DFT results

Within r2SCAN, Cu₂CeSi₂ (space group I4/mmm) is found to have a bulk modulus B of 113 GPa. In the lab, it shows a bulk modulus of 112 GPa (powder, synchrotron X-ray equation of state in a diamond-anvil cell).
Within PBEsol, Cs2LiGaCl6 (space group Fm-3m) (at 1 GPa) is found to have a lowest zone-center optical phonon frequency (negative if imaginary) of 60.00 cm^-1, an average high-frequency dielectric constant of 3.394, a n_avg (long-wavelength limit, mean over directions) of 1.842 and a Δn (n_e − n_o) of 0.000.
Within r2SCAN, Ti4Pd15Au (space group P4/mmm) is found to have a calculated band gap with SOC of 0.00 eV.
Within r2SCAN+rVV10, CrGeSe₃ (space group R3̄) (600 K) is found to have a median heat-carrier MFP of 62 nm, a κ-weighted median phonon speed of 2.6 km/s and a median phonon scattering time for heat-carrying modes of 19 ps.
Within r2SCAN, the (1 0 2) SnTi₃O₈ surface (space group P2/m) is found to have a surface ionization potential of 7.7 eV.
Tl₃AsSe₃ (space group R3m) was studied in r2SCAN+rVV10, where its bulk modulus B equals 25 GPa.
Cs₆OCl₄ (space group R3̄c) was studied in r2SCAN+rVV10, where its band gap pressure coefficient equals 152 meV/GPa, its calculated band-gap deformation potential dE_g/d ln V equals -2.37 eV, its calculated volume deformation potential of the minimum direct band gap equals -2.37 eV and its inverse volume compressibility equals 15.6 GPa.
Within r2SCAN+rVV10, C₄H₅O₂N₃ (space group P2₁) is found to have an energy above the convex hull of 168 meV per atom, an E_coh of 4.84 eV atom⁻¹ and a density of 1.78 g/cm^3.